DFT results

| formula | space group | case | method | remark | result | experiment |
|---|---|---|---|---|---|---|
| Ag2AlBa | R-3m | - | r2SCAN | - | electric field gradient (EFG) Vzz at aluminum nuclei 2.09 ×10²¹ V/m²; quadrupole asymmetry parameter for aluminum 0.00; magnitude of CQ(Al) 7.42 MHz; highest ν_NQR(Al) 2.23 MHz | - |
| GePdPt2 | C2/m | - | HSE06 | - | theoretical band gap with SOC 0.00 eV | - |
| AlBa2NbO6 | Fm-3m | - | N12-SX | doubtful | electron effective mass 0.99 m_e | - |
| O2Ti5 | - | (001) film, with a thickness of about 8 Å | HISS | - | theoretical Eg 0.0 eV | - |
| Ag4TeS5 | I4/m | (001) surface, ending in Ag4TeS5 over Ag4TeS5 | r2SCAN | - | change in distance of the outermost Ag atoms from the slab midplane on relaxation -0.15 Å; change in distance of the outermost Te atoms from the slab midplane on relaxation 0.28 Å | - |
| NOTi3 | R3c | - | r2SCAN | - | Ti 3d contribution to N(EF) in states per eV per Ti atom 0.84; O 2p contribution to N(EF) in states per eV per O atom 0.090; N 2p contribution to N(EF) in states per eV per N atom 0.12 | - |
| SrRh2Ge4 | C2/m | - | r2SCAN | - | mass density 6.92 g/cc; formation energy ΔEcp relative to the most competing phases 219 meV atom⁻¹; crystal binding energy relative to isolated atoms 4.42 eV atom⁻¹; density of states at the Fermi level 0.44 per eV per atom | - |
| SrRh2 | P63/mmc | - | r2SCAN | - | real part of the dielectric constant at a wavelength of 633 nm -6.2; optical dielectric constant (imaginary part, 633 nm) 19 | - |
| non-crystalline ZrYON (26.1 at.% Zr, 14.7 at.% Y, 29.6 at.% O and 29.6 at.% N) | - | - | r2SCAN+rVV10 | a learned potential made the glass | k_min(300 K) in the Cahill-Pohl model 0.97 W/(m K); high-temperature limit of the Cahill-Pohl minimum thermal conductivity 1.1 W/(m K); vL 5.70 km/s; transverse speed of sound 3.00 km/s | - |
| CuInPd2Sc4 | R-3m | neutral antisite In on the Pd sublattice (In_Pd), 32 atoms/cell | HSE06 | - | density of states N(E) averaged over approximately EF ± 0.4 eV 0.495 states/eV per atom | - |
| H4Na2Pt | I4/mmm | holes | r2SCAN with spin–orbit coupling | - | maximum S²σ/τ at room temperature 13 ×10¹⁰ W/(m K² s); maximum S²σ/τ at 600 K 16 ×10¹⁰ W/(m K² s); maximum S²σ/τ at 900 K 15 ×10¹⁰ W/(m K² s) | - |
| InO4P | I-4 | - | r2SCAN shifted to the HSE06 gap | - | direct absorption onset at α = 1 μm⁻¹ 5.91 eV; theoretical absorption edge offset above Eg 0.61 eV; direct absorption onset at α = 10 μm⁻¹ 6.57 eV; absorption coefficient at 589 nm from direct transitions 0.00 per μm; limiting efficiency of a 0.5-micrometre-thick solar cell based on the direct absorption spectrum 0.0 % | - |
| Ta2W5 | R-3m | - | r2SCAN | - | mass density 18.56 g/cc; formation energy ΔEcp relative to the most competing phases 3 meV atom⁻¹; crystal binding energy relative to isolated atoms 8.06 eV atom⁻¹; density of states at the Fermi level 0.35 per eV per atom | - |
| NiPtSi4 | P21212 | - | r2SCAN | - | V/N 15 Å³ per atom | - |
| Er2O7Sn2 pyrochlore | - | - | r2SCAN | 4f levels left out | hydrostatic pressure coefficient of the energy gap 34.9 meV/GPa; theoretical derivative of the band gap with respect to ln V -6.72 eV; theoretical derivative of the smallest direct gap with respect to ln V -6.72 eV; incompressibility K 193 GPa | bulk modulus = 193.5 GPa (powder, ultrasonic resonance) |
| C18H28Cl4N4O10S2Zn | P-1 | - | r2SCAN+rVV10 shifted to the HSE06 gap | - | zero-frequency electronic refractive index 1.70; high-frequency dielectric constant 2.90; real refractive index (589 nm) 1.74; long-wavelength refractive-index anisotropy 0.259; optical anisotropy Δn (589 nm) 0.291; Abbe number 28 | - |
| non-crystalline Se-Te-Ge (38 at.% Te and 14 at.% Ge, balance Se) | - | - | r2SCAN+rVV10 | a learned potential made the glass; its conductivities tend to be high | k_min(300 K) in the Cahill-Pohl model 0.24 W/(m K); high-temperature limit of the Cahill-Pohl minimum thermal conductivity 0.24 W/(m K); vL 2.14 km/s; transverse speed of sound 1.16 km/s | - |
| H7RhSr2 | C2/c | - | r2SCAN | - | average net Bader charge per Sr atom 1.55 e; average net Bader charge per Rh atom 0.11 e; average net Bader charge per H atom -0.46 e | - |
| Ag3Ca2Sn2 | C2/m | - | r2SCAN | - | Fermi-level density of states g(EF) in the presence of SOC 0.25 per eV per atom | - |
| Pt3ScSi4Y2 | P-4m2 | - | r2SCAN | - | bulk modulus 141 GPa | - |
| BaCl9Cs3Hg2 | P-3m1 | - | r2SCAN+rVV10 | - | average Bader volume of Cs 41.0 Å^3; average Bader volume of Ba 26.1 Å^3; average Bader volume of Hg 19.1 Å^3; average Bader volume of Cl 33.8 Å^3 | - |
| Ag3BiS3 | R3c | - | r2SCAN | - | electron effective mass 0.48 m_e | - |
| PdS3Y8 | P63mc | - | r2SCAN+rVV10 | - | number of electrons in occupied 4d states per Y atom 2.0; EF-referenced center of mass of the occupied Y 4d partial DOS -1.91 eV; number of electrons in occupied 4d states per Pd atom 9.2; EF-referenced center of mass of the occupied Pd 4d partial DOS -3.96 eV; number of electrons in occupied 3p states per S atom 4.6; EF-referenced center of mass of the occupied S 3p partial DOS -5.19 eV | - |
| AgCa on amorphous Al2O3 | - | - | r2SCAN with HSE06 band edges | a learned potential made the glass; doubtful | Schottky barrier Φp 5.003 eV | - |
| tetragonal Ti5Si4(001) on top of hexagonal AuSn(10-11) | - | - | r2SCAN+rVV10 | - | separation work 2.74 J/m^2; minimum distance across the interface d_min 2.46 Å | - |
| AlRb6Sb3 | P21/m | neutral Rb interstitial (Rb_i), 40-atom host supercell, chemical potentials taken from the elemental phases | PBEsol | doubtful | E_f 1.3 eV | - |
| ordered Zr0.5Ti0.5Rh3 | P63/mmc | - | r2SCAN | - | number of electrons in occupied 4d states per Zr atom 3.0; EF-referenced center of mass of the occupied Zr 4d partial DOS -3.08 eV; number of electrons in occupied 3d states per Ti atom 2.7; EF-referenced center of mass of the occupied Ti 3d partial DOS -2.09 eV; number of electrons in occupied 4d states per Rh atom 8.2; EF-referenced center of mass of the occupied Rh 4d partial DOS -2.77 eV | - |
| largely disordered Hf3Pt/a-ZrO2 | - | - | r2SCAN with HSE06 band edges | a learned potential made the glass; doubtful | Schottky barrier Φp 4.291 eV | - |
| CsYS2 | P63/mmc | - | vdW-DF-cx | - | theoretical minimum direct band gap 2.730 eV | - |
| AgCrCuF6 | C2/c | 300 K | r2SCAN+U | - | a-axis lattice thermal conductivity 1.5 W/(m K); κ_lat (b axis) 1.4 W/(m K); lattice thermal conductivity along [001] 0.75 W/(m K) | - |
| rock-salt NTh | - | - | r2SCAN | - | minimum Th–N interatomic distance 2.58 Å | - |
| Co2Fe2Pt3 | Cmmm | - | r2SCAN | - | Fe magnetic moment 3.24 Bohr magnetons; Co magnetic moment 2.12 Bohr magnetons | - |